According to r²SCAN+U, Cr₂O₆V₃ (C2) has a maximum local magnetic moment of 2.58 μB, a saturation magnetization of 0.00 T, an unsigned degree of spin polarisation at E_F of 0.0 % and an energy of the lowest non-ferromagnetic order relative to the ferromagnetic state of -178 meV per magnetic atom.

At the r2SCAN level, Y2Co2Br (P63/mmc) shows a ΔE_f of -0.7 eV/atom.

According to PBE hop and exchange barriers with kinetic Monte Carlo, Pd(100) strained by −2% and exposed to Cu at a flux of 0.5 ML/s at 380 K has an atoms exchanged into the seed of 0.0 %.

According to r2SCAN, Ga₅MgNi (P4/mmm) has a ΔE_f of -0.2 eV/atom.

According to PBEsol, B2 AgLu has a θ_D^el of 219.1 K.

At the r2SCAN level, zinc-blende BeSe (F-43m) shows a density of 4.25 g/cc and a cohesive energy of 4.10 eV/atom. When it is measured, the density is 4.32 g/cm³ (zincblende, calculated density) and the cohesive energy is 725 kJ/mol (heats of formation).

According to PET-OMat-S (machine-learned potential), AgAl₂Co (Fm3̄m) (remark: without LO-TO splitting) has a maximum zone-center phonon frequency (no LO-TO splitting) of 272 cm-1.

At the HSE06 level, CsPS₄Zn (I222) shows a calculated lowest direct bandgap of 4.00 eV.

According to PBE, sodium chloride has an average volume per atom of 23 A^3/atom. As measured, it has a volume of 22.43 Å³/atom (298 K, diffraction).

At the r2SCAN level, SrCu2O4 (Fmmm) shows an average volume per atom of 14 A^3/atom.

According to LDA, body-centered cubic vanadium (under an applied pressure of 12 GPa) has an average volume per atom of 12 A^3/atom. Experiment gives V (Im-3m) at ambient pressure a volume of 13.83 Å³/atom (diffraction).

At the PBEsol level, AlBN₂ (P3m1) (ε_biax = -2.4% in the (101̄0) plane) shows a Voigt–Reuss–Hill shear modulus of 131.8 GPa, a Hill Young's modulus E_H of 339.7 GPa, an elastic strain energy of 16.82 meV atom⁻¹, a mean in-plane stress (negative in compression) of -13.66 GPa and a ν_VRH of 0.289.

At the r2SCAN level, GeLuOs (I4/mmm) shows a calculated bandgap of 0.0 eV.

According to PBEsol, boron nitride (F4̄3m) (ε_biax = +3% in the (001) plane) has a density of 3.356 g/cc, an avg. NN distance r_NN of 1.586 Å, a shortest B–X distance (X in the first shell) of 1.586 Å, a distance from boron to the furthest atom in its first coordination sphere of 1.586 Å and an out-of-plane strain normal to (001) of -1.401 %. Experimentally, unstrained BN (cubic (borazon), F-43m) has a density of 3.45 g/cm³ (single crystal).

According to r²SCAN+rVV10, Al₃RbTe₅ (Cm) (remark: without LO-TO splitting) has a maximum zone-center phonon frequency (no LO-TO splitting) of 374 cm-1.

At the PBE level, LaPb₃ (Pm3̄m) shows an average volume per atom of 31 A^3/atom. In the lab, LaPb3 (Pm-3m) shows a volume of 29.52 Å³/atom (diffraction).

At the RPBE level, C₂SiTi (P3m1) (ε_biax = +1.2% in the (0001) plane) shows a hole effective mass (harmonic mean over directions) of 0.406 m_0, an elastic strain energy of 2.902 meV atom⁻¹ and a mean in-plane stress (negative in compression) of 3.501 GPa.

According to r²SCAN+rVV10, K4In14Bi9 (R3m) has a net magnetic moment μ of 0.0 μB per atom.

According to HSE06, AsKMn₄Se₃ (Pm) has a ΔE_f of -0.9 eV/atom.

According to r²SCAN+rVV10, yttrium trihydride (P6₃/mmc) has a net magnetic moment μ of 0.0 μB per atom.

At the r2SCAN level, KS₂Ti (P6₃/mmc) (remark: the magnetic order is undecided) shows a net magnetic moment μ of 0.0 μB per atom.

According to r2SCAN, diamond cubic Si (Fd-3m) has a density of 2.312 g/cc, an avg. NN distance r_NN of 2.357 Å, an a of 5.444 Å and an average distance from the Si site to its 4 nearest neighbors of 2.357 Å. Experiment gives it a density of 2329 kg/m³ (diamond cubic, 298 K) and a = 5.431 Å (diamond cubic, 300 K).

At the Boltzmann equation in PET-MAD, on a structure that the potential relaxed and DFT didn't level, cadmium metaphosphate (C2/c) (temperature: 300) shows an average lattice thermal conductivity at 300 K from the Boltzmann transport equation with a machine-learned potential of 1.66 W/m·K, a largest eigenvalue of the κ_l tensor at 300 K (MLIP + BTE) of 3.43 W/m·K, a lattice thermal conductivity along the least conductive direction at 300 K (BTE, machine-learned potential) of 0.64 W/m·K, a lattice thermal conductivity anisotropy ratio κ_max/κ_min at 300 K (BTE, machine-learned potential) of 5.35, a MLIP-BTE average κ_lat at 300 K with no isotope scattering of 1.67 W/m·K and a mean ratio of phonon linewidth to phonon frequency at 300 K from the Boltzmann equation with MLIP force constants of 7.6 %.

According to PBEsol+DMFT at 600 K with a fixed double counting, Bi₂OSrTi₂ (P4/mmm) has a magnetic-ion contribution to the states at the poorer edge of the DMFT gap (0 if there is no gap or a wide band sets it) of 0.0 %.